First-principles data

Q: What does r2SCAN meta-GGA give for YbPdAuSi2 (space group I-4m2, No. 119)?
A: The width of hyperbolic range is 0.00 eV and the mean interband ε2 from 800 to 2500 nm is 37.

Task: estimate the r2SCAN with HSE06 band edges result for a N_Se center in GeIrSe (space group P21, No. 4) (site 2a at 0.34 0.26 0.94, in the growth that favours it most) (remark: further charges may be stable).
Answer: formation energy with Fermi level in mid gap 3.27 eV

Q: What does r2SCAN with HSE06 band edges give for a Te_Y center in Y6TeO12 (space group R-3, No. 148) (remark: further charges may be stable)?
A: The zero phonon line (electron capture at charge +2) is 3.26 eV, the relaxation energy (electron capture at charge +2) is 1.10 eV, the mean phonon energy (electron capture at charge +2) is 69 meV, the lower bound on the Huang Rhys factor (electron capture at charge +2) is 15.9, the classical barrier to nonradiative capture (electron capture at charge +2) is 1.06 eV and the emission peak if radiative (electron capture at charge +2) is 2.16 eV.

Task: estimate the r2SCAN meta-GGA result for the (0001) surface of YMg2Ni9 (space group R-3m) (ending in half a plane of Ni over Mg).
Answer: tensile surface stress averaged over directions 1.2 N/m

Q: What does r2SCAN+U shifted to the HSE06 gap give for KCrO2 (space group P63/mmc, No. 194)?
A: The refractive index at long wavelengths is 1.96, the electronic permittivity is 3.83, the refractive index at 589 nm is 2.00, the birefringence at long wavelengths is 0.120, the birefringence at 589 nm is 0.134 and the Abbe number is 35.

Q: What does r2SCAN+rVV10 give for Cs2Pd3Te4 (space group Fmmm)?
A: The formation energy is -0.8 eV per atom.

Task: estimate the r2SCAN+rVV10 with dielectric-dependent hybrid r2SCAN band edges result for a P-4m2 AlGaAs2(112) [zincblende (110)]/P-4m2 InGaP2(112) [zincblende (110)] heterostructure, fit 2 (remark: not checked against measurements).
Answer: valence offset (film less substrate) 0.11 eV and conduction offset (film less substrate) 0.06 eV

Q: What does r2SCAN+rVV10 give for Al3Te4 (space group R-3m, No. 166)?
A: The unscreened plasma energy of free electrons is 3.31 eV, the least unscreened plasma energy over polarisations is 1.21 eV, the lowest plasmon is 16.46 eV, the interband onset is 0.87 eV, the sunlight absorbed by an opaque piece is 62 % and the daylight through a 10 nm film is 49 %.

Q: What does HSE06 + SOC give for BaAg2SiTe3Se (space group P1, No. 1)?
A: The undoped Seebeck coefficient with scattering by density of states (300 K) is 251 μV/K, the undoped Seebeck coefficient with scattering by density of states (600 K) is 137 μV/K and the undoped Seebeck coefficient with scattering by density of states (900 K) is 102 μV/K.

Q: What does HSE06 hybrid DFT give for a H_i center in Rb2PtCl6 (space group Fm-3m, No. 225)?
A: The transition level above valence band (+1/0) is 1.86 eV, the transition level below conduction band (+1/0) is 1.29 eV, the transition level above valence band (0/-1) is 2.56 eV and the transition level below conduction band (0/-1) is 0.60 eV.

Q: What does PET-OMat-S+D3(BJ) (machine-learned potential) give for CB4Cl6O (space group R3m)?
A: The volume is 22 Å³ per atom.
When it is measured, the volume is 22.69 Å³/atom (292 K, diffraction).

Q: What does r2SCAN meta-GGA give for Y2RuIrGe2 (space group Pmc21, No. 26)?
A: The states at the Fermi level is 0.44 per eV per atom.

Q: What does r2SCAN meta-GGA give for Sc4Ge2C (space group I4/mmm, No. 139)?
A: The reflectance (450 nm) is 43 %, the reflectance (550 nm) is 48 %, the reflectance (633 nm) is 49 % and the reflectance (650 nm) is 49 %.

Q: What does r2SCAN+rVV10 give for the Cmcm Ta3N5(001)/Pnma MoO3(100) interface?
A: The work of separation is 0.96 J/m², the shortest distance across is 2.07 Å and the interface dipole is -1.76 eV.

Q: What does r2SCAN meta-GGA give for V6CrPt (space group Amm2, No. 38)?
A: The volume is 13 Å³ per atom.

Q: What does HSE06 hybrid DFT give for MnWB (space group P4/mbm)?
A: The density of states within about 0.4 eV of the Fermi level is 0.248 states/eV per atom and the spin polarisation near the Fermi level is -15.81 %.

Q: What does r2SCAN meta-GGA give for MgTa2N4 (space group P4122, No. 91)?
A: The density is 8.83 g/cm³, the energy above competing phases is 77 meV/atom and the cohesive energy is 6.47 eV/atom.

Q: What does r2SCAN meta-GGA give for NaTa3O8 (space group P21/m, No. 11)?
A: The electronic permittivity by r2SCAN is 3.15.

Task: estimate the HSE06 hybrid DFT result for BaCaAs2 (space group P-6m2).
Answer: calculated least direct gap 1.11 eV and calculated band gap with spin-orbit coupling 0.46 eV

Q: What does r2SCAN+rVV10 give for UTe2Br (space group C2/m, No. 12)?
A: The field gradient Vzz (Br) is -10.8 ×10²¹ V/m², the field gradient's asymmetry (Br) is 0.06, the quadrupole coupling size (Br) is 81.0 MHz and the highest NQR line (Br) is 40.5 MHz.

Task: estimate the r2SCAN meta-GGA result for TlYP2S6 (space group P21, No. 4).
Answer: energy above hull 0.0 meV/atom, cohesive energy 4.01 eV/atom, density 3.78 g/cm³ and formation energy with spin-orbit coupling -0.922 eV/atom

Q: What does r2SCAN meta-GGA give for SrO2 (space group Pa-3)?
A: The density is 4.17 g/cm³ and the cohesive energy is 4.46 eV/atom.
In the lab, SrO2 (tetragonal, I4/mmm) shows a density of 4.78 g/cm³ (298 K).

Q: What does r2SCAN+rVV10 with HSE06 band edges give for P-6m2 TaN(11-20) on a Pca21 HfO2(210) substrate (remark: this method failed a lab check: a barrier's change between two metals on one substrate)?
A: The electron barrier is 1.50 eV and the hole barrier is 4.54 eV.

Task: estimate the r2SCAN meta-GGA result for rock-salt GaN (space group Fm-3m) (+3% biaxial strain in the (110) plane).
Answer: energy relative to the unstrained cell 28.42 meV/atom and mean in-plane stress, positive in tension 15.42 GPa